Calculated properties

Formula; Symmetry; Theory; Remark; Calculated optical band gap (G0W0-BSE) [eV]; G0W0-BSE energy of the first direct exciton [eV]; Calculated electron–hole binding energy counted in the optical gap E_opt [eV]; measured
K2ZnS2; No. 72; G0W0 with the Bethe-Salpeter equation (from r²SCAN); -; 4.32; 4.32; 0.33; band gap = 3.9 eV (powder, diffuse reflectance)
ν-DyBO3; -; G0W0 with the Bethe-Salpeter equation (from r²SCAN); 4f levels left out; 7.42; 7.42; 0.85; -